Experimental results

formula & method & unit cell volume \\
\hline
PrZn3P3 (P63/mmc, 14 atoms per cell, diffraction) & experiment & 281.6 Å³, or 20.11 Å³ per atom \\
ZnH10C6S2N4O4 (Pbcn, 108 atoms per cell, 293 K, diffraction) & experiment & 1165 Å³, or 10.78 Å³ per atom \\
MgP4O6Cl10 (P-1, 42 atoms per cell, diffraction) & experiment & 973.7 Å³, or 23.18 Å³ per atom \\
KH7C4O6 (Cc, Z = 4, 291 K, diffraction) & experiment & 718.2 Å³, or 9.98 Å³ per atom \\
NdNi5Sn (CeNi5Sn type, P63/mmc, 28 atoms per cell) & experiment & 414.1 Å³, or 14.79 Å³ per atom \\
TiAu4 (D1a, I4/m, 10 atoms per cell) & experiment & 165.9 Å³, or 16.59 Å³ per atom \\
Ti (β, bcc, Im-3m, 2 atoms per cell, above 880 C) & experiment & 36.59 Å³, or 18.30 Å³ per atom \\
LaMnSbO (ZrCuSiAs type, tetragonal, P4/nmm, Z = 2, 300 K, X-ray diffraction) & experiment & 171.7 Å³, or 21.47 Å³ per atom \\
Li8Pr7Ge10 (Cmmm, 50 atoms per cell, 200 K, diffraction) & experiment & 1024 Å³, or 20.47 Å³ per atom \\
HfPo (P63/mmc, 4 atoms per cell) & experiment & 95.79 Å³, or 23.95 Å³ per atom \\
Nb2FeC (211 MAX phase, hexagonal, P63/mmc, 8 atoms per cell, powder XRD) & experiment & 116.6 Å³, or 14.57 Å³ per atom \\
Mg2Pb (Fm-3m, Z = 4) & experiment & 322.8 Å³, or 26.90 Å³ per atom \\